Within DFT-r2SCAN, RuIrCuSi (F-43m) is found to have a V/N of 12.6 Å^3/atom.
Within r²SCAN+rVV10, Fm-3m Pt(111) on C2/c GdNbO4(110) is found to have a shortest film–substrate distance of 2.07 Å and an interfacial dipole of 1.95 eV.
Within DFT-r2SCAN, Tl2AgGaF6 (Fm-3m) is found to have a mean atoms-in-molecules (AIM) basin volume for Tl of 27.3 Å³, a mean atoms-in-molecules (AIM) basin volume for Ag of 17.8 Å³, a mean atoms-in-molecules (AIM) basin volume for Ga of 6.4 Å³ and a mean atoms-in-molecules (AIM) basin volume for F of 13.4 Å³.
Within mBJ, AlBNP (C2/m) (P = 15 GPa) is found to have a hole effective mass m_h* harmonically averaged over directions of 0.583 m_e.
Within dielectric-dependent PBE0, GaN covered by Ti0.7La0.3O1.85 (remark: a learned potential made the glass) is found to have a calculated insulator band gap of 4.97 eV.
Within r²SCAN+rVV10, a random alloy of In0.754Al0.246P (F-43m) is found to have an average In–P nearest-neighbor distance of 2.54 Å and an average Al–P nearest-neighbor distance of 2.39 Å.
Within DFT-r2SCAN, BaCuAg (P-6m2) is found to have a real relative permittivity (n² − k²) at 633 nm of -6.9 and an imaginary dielectric function ε_2(633 nm) of 13.
Sc3RhIn2GaGe2 (Amm2) was studied in DFT-r2SCAN, where its bare conduction-electron plasma energy E_p equals 2.69 eV, its ħω of the lowest plasmon equals 14.67 eV, its percentage of solar radiation absorbed by an opaque slab equals 50 %, its fraction of daylight transmitted by a 10-nm-thick film equals 20 %, its hyperbolic spectral bandwidth Δ(ħω) equals 0.00 eV and its ⟨ε_2^inter⟩ (800–2500 nm) equals 17.
BaYCuTe3 (Cmcm) was studied in r²SCAN+SOC (remark: The undoped crystal's own electrons and holes change the coefficient by 10 μV/K or more up to 10¹⁸ per cm³ at 600 K and up to 10¹⁹ at 900 K, and the second set's often at heavier doping and lower temperature too. Those values hang on the gap, and on giving electrons and holes the same relaxation time. r2SCAN usually makes a gap too narrow. HSE06 gives these bands a gap of 0.90 eV), where its intrinsic Seebeck coefficient along the c axis at 300 K equals 354 μV K⁻¹, its intrinsic Seebeck coefficient along the c axis at 600 K equals 190 μV K⁻¹ and its intrinsic Seebeck coefficient along the c axis at 900 K equals 142 μV K⁻¹.
Ca4Sn2N (I4_1/amd) was studied in DFT-r2SCAN, where its imaginary dielectric function ε_2 (interband only) at 3 eV equals 11 and its imaginary dielectric function ε_2 (interband only) at 5 eV equals 6.1.
NaInSe2 (R-3m) was studied in GW (G₀W₀@r²SCAN), where its calculated E_g (direct) equals 2.46 eV, its renormalisation factor Z at the valence-band maximum equals 0.76, its Z_CBM equals 0.80, its calculated band gap with SOC equals 2.23 eV and its calculated lowest direct energy gap with spin–orbit effects equals 2.34 eV.
Within r²SCAN+SOC, Rh5Zn4Al (P4/mmm) is found to have an enthalpy of formation of -0.60 eV per atom.
Within DFT-r2SCAN, Sn_In in SrMg5In2 (Immm) (1/6 substitution) is found to have an energy of substitution of -0.33 eV.
V3Si2O8 (Pc) was studied in r²SCAN+U, where its second-order elastic constant C46 equals -14.6 GPa.
Within DFT-r2SCAN, Rb2Pd3S4 (Fmmm) (calculated at 300 K) is found to have a lattice thermal conductivity κ_L of 2.2 W m-1 K-1, a lattice thermal conductivity κ_l in the absence of isotopic disorder of 2.3 W m-1 K-1, a κ_lat (grain size 100 nm) of 1.9 W m-1 K-1, a thermal diffusivity α (lattice only) of 1.4 mm²/s, a C_V of 1.54 MJ/(m³ K) and an anharmonic phonon linewidth as a percentage of phonon frequency (weighted by heat capacity) of 1.7.
CsBr2F (P4/mmm) was studied in r²SCAN+rVV10, where its average electron effective mass equals 0.43 m_e.
Within DFT-r2SCAN, Ti8PdZn3 (P4/mmm) is found to have an imaginary dielectric function ε_2 (interband only) at 3 eV of 12 and an imaginary dielectric function ε_2 (interband only) at 5 eV of 6.3.
Within r²SCAN+rVV10, NbTeI3 (P2/c) is found to have a 4d orbital population per Nb atom (occupied states) of 4.1, an occupied Nb 4d band centre relative to the VBM of -2.62 eV, a 5s orbital population per Te atom (occupied states) of 1.9, an occupied Te 5s band centre relative to the VBM of -11.12 eV, a 5p orbital population per Te atom (occupied states) of 3.9 and an occupied Te 5p band centre relative to the VBM of -2.93 eV.
Ce2PmSm3N6 (C2/m) was studied in DFT-r2SCAN, where its mean atoms-in-molecules (AIM) basin volume for Ce equals 17.6 Å³, its mean atoms-in-molecules (AIM) basin volume for Pm equals 17.0 Å³, its mean atoms-in-molecules (AIM) basin volume for Sm equals 16.6 Å³ and its mean atoms-in-molecules (AIM) basin volume for N equals 15.5 Å³.
NiAuIn2 (Imm2) was studied in DFT-r2SCAN, where its nickel 3d density of states at the Fermi energy per eV per nickel atom equals 0.57, its gold 5d density of states at the Fermi energy per eV per gold atom equals 0.078, its indium 5s density of states at the Fermi energy per eV per indium atom equals 0.076 and its indium 5p density of states at the Fermi energy per eV per indium atom equals 0.35.
FrBCl4 (Pmn2_1) was studied in r²SCAN+rVV10, where its principal EFG component V_zz at the Fr site equals -11.5 ×10²¹ V/m², its asymmetry parameter of the electric field gradient at Fr equals 0.00, its principal EFG component V_zz at the B site equals 0.045 ×10²¹ V/m², its asymmetry parameter of the electric field gradient at B equals 0.99, its absolute value of eQV_zz/h at the boron nucleus equals 0.044 MHz and its highest pure quadrupole resonance frequency of boron equals 0.025 MHz.
KInTe2 (I4/mcm) was studied in HSE06+SOC, where its undoped a-axis Seebeck coefficient at 900 K equals -420 μV K⁻¹ and its intrinsic Seebeck coefficient along the c axis at 900 K equals -583 μV K⁻¹.
Experiment gives KAs4O6Br (P6/mmm) a volume of 17.86 Å³/atom (diffraction). KAs4O6Br (P6/mmm) was studied in DFT-PBEsol, where its V/N equals 18.0 Å^3/atom.
The O_As–Si_Ga pair in zinc-blende gallium arsenide (F-43m) was studied in DFT-HSE06, where its ε(+2/0) − E_v equals 0.60 eV and its E_c − ε(+2/0) equals 0.75 eV.
Zr2Co3Ru (P6_3/mmc) was studied in DFT-r2SCAN, where its net spin moment equals 0.00 μ_B/atom.
Ba4CuAuSb2 (P4/mmm) was studied in DFT-PBEsol, where its calculated minimum vertical band gap equals 0.681 eV.
Pb4Bi2Te2Se5 (R-3m) was studied in r²SCAN+rVV10, where its mean atoms-in-molecules (AIM) basin volume for Pb equals 25.6 Å³, its mean atoms-in-molecules (AIM) basin volume for Bi equals 26.2 Å³, its mean atoms-in-molecules (AIM) basin volume for Te equals 41.5 Å³ and its mean atoms-in-molecules (AIM) basin volume for Se equals 31.9 Å³.
tetragonal CsAuI3 perovskite(101) (terminated by half a layer of Cs, with 2 I beneath, from the bulk band edges) was studied in r²SCAN+rVV10, where its surface ionisation energy equals 5.81 eV.
Within r²SCAN with HSE06 band edges, Li on Hg's site in HgZnS2 (Cm) (site 2a at 0 0 0) is found to have an ε(+1/-1) − E_v of 0.17 eV and an E_c − ε(+1/-1) of 1.35 eV.
TiSiC2 (R3m) ((0001)-plane biaxial strain: +2%, cell clamped out of plane) was studied in DFT-PBEsol, where its lowest zone-centre optic mode frequency (negative when imaginary) equals 85.57 cm^-1.
HoCoIn5 (P4/mmm) was studied in DFT-r2SCAN, where its nearest-neighbour Co–In distance equals 2.68 Å and its nearest-neighbour Ho–In distance equals 3.21 Å.
Within r²SCAN+rVV10, TcC5O5Br (Pnma) is found to have a 4p orbital population per Br atom (occupied states) of 5.5 and an occupied Br 4p band centre relative to the VBM of -1.03 eV.